Task: estimate the HSE06 result for O5 Pu1 Sr2 (C2/c).
Answer: computed minimum vertical gap between the valence and conduction bands 2.78 eV

Task: estimate the HSE06 result for Bi2 Ca1 O8 Os1 (P2/m).
Answer: computed minimum vertical gap between the valence and conduction bands 0.36 eV, computed fundamental gap including spin–orbit effects 0.20 eV and computed lowest direct bandgap including spin-orbit interaction 0.33 eV

Task: estimate the HSE06 result for Se8 Sn2 Zr3 (C2/m).
Answer: computed minimum vertical gap between the valence and conduction bands 1.22 eV, computed fundamental gap including spin–orbit effects 0.88 eV and computed lowest direct bandgap including spin-orbit interaction 1.19 eV

Experiment gives Mg0.2Zn0.8O (alloy, Fm-3m) a smallest direct gap of 4.73 eV (film, abstract says band gap).
Q: What does HSE06 give for ordered Mg0.2Zn0.8O (Cmc2_1)?
A: The computed minimum vertical gap between the valence and conduction bands is 3.01 eV.

Task: estimate the HSE06 result for Au1 Sr1 Tb1 Te3 (Cmcm) (remark: 4f levels left out).
Answer: computed minimum vertical gap between the valence and conduction bands 1.40 eV, computed fundamental gap including spin–orbit effects 1.00 eV and computed lowest direct bandgap including spin-orbit interaction 1.21 eV

Task: estimate the HSE06 result for Cr1 O6 Y2 (C2/c).
Answer: computed minimum vertical gap between the valence and conduction bands 3.14 eV and computed fundamental gap including spin–orbit effects 3.14 eV

Task: estimate the r2SCAN result for ordered Ba0.5Sr0.5HfO3 (I-42m).
Answer: computed minimum vertical gap between the valence and conduction bands 4.50 eV and computed fundamental gap including spin–orbit effects 4.40 eV

Task: estimate the HSE06 result for Rb3HgNi2F9 (P-3m1).
Answer: computed minimum vertical gap between the valence and conduction bands 4.53 eV and computed fundamental gap including spin–orbit effects 4.46 eV

Task: estimate the HSEsol result for MgBe3Te4 (Pmn21).
Answer: computed minimum vertical gap between the valence and conduction bands 2.93 eV, density ρ 4.78 g/cm³ and ΔE vs. competing phases 42 meV per atom

Q: What does HSE06 give for Cs1 O6 Pu1 W1 (Imma)?
A: The computed minimum vertical gap between the valence and conduction bands is 2.34 eV.

Q: What does HSE06 give for O8 Sn1 Sr6 (Fm-3m)?
A: The computed minimum vertical gap between the valence and conduction bands is 4.05 eV.

Task: estimate the HSE06 result for Eu1 O7 Sc1 Si2 (C2).
Answer: computed minimum vertical gap between the valence and conduction bands 3.45 eV